DFT results

## monoclinic intermetallic PtCuBe2 (space group P2_1, #4)
r2SCAN results
formation energy: -0.41 eV atom⁻¹

## rhombohedral In2PSb (space group R-3m, #166)
PBEsol results
room-temperature resistivity: 32.7 μΩ·cm

## tetragonal intermetallic EuScBi (space group I4/mmm, #139)
r2SCAN+rVV10 results
maximum on-site magnetic moment: 6.98 μB
volume magnetization μ_0M: 1.06 T
unsigned degree of spin polarisation at E_F: 76 %
E(lowest non-FM order) − E(FM): 70 meV per magnetic atom

## rhombohedral chromium titanium oxide (Cr3Ti3O8) (space group R-3m, #166), double counting: following, kelvin: 600
PBEsol+DMFT at 600 K, paramagnetic results
E_g (DMFT, paramagnetic): 0.0 eV
largest long-lived local moment along one axis in paramagnetic DMFT: 4.7 μB
maximum instantaneous local moment along a single axis (DMFT): 4.76 μB

## (ClO2)SbF6 (space group Cmm2)
BSE on r2SCAN results
O K-edge linear dichroism: 10.412 Mb
BSE core-exciton binding energy of the first O K-edge peak: 5.8 eV

## cubic barium palladium germanide (BaPdGe) (space group P2_13, #198)
r2SCAN+rVV10 results
theoretical band gap: 0.00 eV

## tetragonal cesium holmium fluoride (CsHoF4) (space group P4/mmm, #123)
r2SCAN+rVV10 results
D_calc: 4.84 g cm⁻³
decomposition energy (negative if stable): 94 meV per atom

## CsAlO2 (space group Fd-3m)
HSE06, on the structure from r2SCAN, of the electrons alone, at long wavelengths results
HSE06 refractive index: 1.733
birefringence Δn calculated with HSE06: 0.000

## half-Heusler TiCoSn, double counting: fixed, kelvin: 600
PBEsol+DMFT at 600 K with a fixed double counting, paramagnetic results
E_g (DMFT, paramagnetic): 0.0 eV
m*/m_DFT from DMFT: 1.3
Sommerfeld parameter γ per f.u. in dynamical mean-field theory (DMFT): 20.3 mJ/(mol K²)
largest long-lived local moment along one axis in paramagnetic DMFT: 0.3 μB
maximum instantaneous local moment along a single axis (DMFT): 1.63 μB

## PtBrCl (space group P21)
r2SCAN+D4 results
net spin moment: 0.00 μ_B/atom

## ICl (space group P21/c)
phonons at Γ and the response to a field (r2SCAN+rVV10) results
low-frequency dielectric constant used as input to AMSET: 8.8
effective polar phonon frequency in energy units: 22 meV

## tetragonal intermetallic Na3Li4Ca4Bi5 (space group I-4, #82)
r2SCAN results
volume per atom: 30.4 Å3/atom

## Na3Cr2H9 (space group R3m)
r2SCAN results
D_calc: 1.97 g cm⁻³
cohesive energy per atom: 2.38 eV atom⁻¹

## monoclinic Be4IBrF6 (space group Cm, #8)
HSE06 results
theoretical band gap: 5.94 eV

## tetragonal potassium aluminum hydride (KAlH4) (space group P4_2/nmc, #137)
HSE06 results
theoretical minimum direct band gap: 5.80 eV
D_calc: 1.16 g cm⁻³
experiment: KAlH4 (Pnma): density 1.24 g/cm³

## triclinic PBr4Cl5 (space group P1, #1)
r2SCAN+rVV10 results
D_calc: 2.86 g cm⁻³
decomposition energy (negative if stable): 24 meV per atom
cohesive energy per atom: 2.08 eV atom⁻¹

## NaLi2AlF6 (space group R-3)
r2SCAN+rVV10 results
volume per atom: 10.2 Å3/atom

## Na5CuO2Te (space group P4/mmm)
PBEsol results
optical permittivity ε_opt: 3.97
min ω_opt(Γ): 92 cm^-1
highest Γ-point phonon frequency including LO–TO splitting: 689 cm^-1
ν(Na) for oscillation in unison with its own images: 176 cm^-1

## brucite (MgH2O2), uniaxial strain ε = +0.5% along [11-20]
PBE+D3(BJ) results
theoretical band gap: 4.56 eV

## rhombohedral cesium lead oxide (Cs2Pb2O3) (space group R-3m, #166)
an optimally tuned hybrid (PBE-based, with a spin-orbit correction) results
theoretical energy difference ΔE_g between the smallest direct and fundamental band gaps using the optimally tuned (OT) hybrid: 0.00 eV

## monoclinic Li2Si2O5 (space group C2/c, #15)
r2SCAN results
bulk elastic modulus: 82 GPa

## monoclinic NaAgP2S6 (space group C2, #5)
HSE06 results
volume per atom: 24.1 Å3/atom

## tetragonal TiNbCN (space group P4/mmm, #123)
PBEsol with the coupling to phonons results
Sommerfeld constant γ: 6.31 mJ/(mol K²)

## trigonal CdBeSSe (space group P3m1, #156)
PET-OMat-S (machine-learned potential) results
lowest optical phonon frequency at Γ (imaginary shown as negative): 64.05 cm^-1
κ_l,avg (300 K): 11.33 W/mK
κ_lat ⊥ c at room temperature: 12.20 W/mK
κ_ph ∥ c at room temperature: 9.597 W/mK
directionally averaged lattice thermal conductivity at room temperature without isotope scattering: 11.94 W/mK

## rhombohedral Al2AsSb (space group R3m, #160), Mg-on-Al substitution (next to 3 As and 1 Sb), 1 out of 14
mBJ results
theoretical widest DOS gap near the Fermi level E_F: 1.300 eV
theoretical energy of the lowest unoccupied state relative to the highest occupied state: 0.000 eV

## (11-20) trigonal Ga3PAsSb surface (space group P3m1, #156), 4.1 Å thick film
HSE06 results
theoretical band gap: 2.13 eV

## hexagonal scandium gold germanide (ScAuGe) (space group P6_3mc, #186)
PBEsol results
remark: doubtful
ρ_ab (phonon-limited, 300 K): 41.80 μΩ·cm
e-ph resistivity at room temperature (I ∥ c): 121.5 μΩ·cm
λ_e-ph: 0.282
electron MFP at room temperature: 48.29 nm
experiment: resistivity 60 μΩ cm (polycrystal, 300 K)

## orthorhombic cesium lead tantalum oxide (Cs2PbTa2O7) (space group Fmm2, #42)
r2SCAN results
D_calc: 7.97 g cm⁻³
cohesive energy per atom: 5.90 eV atom⁻¹

## trigonal indium gallium arsenide (InGaAs2) (space group P3m1, #156), +1.5% (11-20) biaxial strain
PBE results
lowest optical phonon frequency at Γ (imaginary shown as negative): 47.55 cm^-1

## tetragonal zircon BiVO4
r2SCAN results
Fröhlich coupling constant for electrons: 4.69
E_b of the large electron polaron: 238.7 meV
mean LO-phonon energy E_LO: 49 meV
electronic dielectric constant used for the polaron calculation: 5.34

## NaVF6 (space group Fm-3m)
r2SCAN+U results
formation energy: -2.93 eV atom⁻¹

## cubic intermetallic ZrTiOs2 (space group Fm-3m, #225)
r2SCAN results
D_calc: 13.39 g cm⁻³
decomposition energy (negative if stable): 64 meV per atom
cohesive energy per atom: 7.31 eV atom⁻¹
density of states at the Fermi energy: 0.15 per eV per atom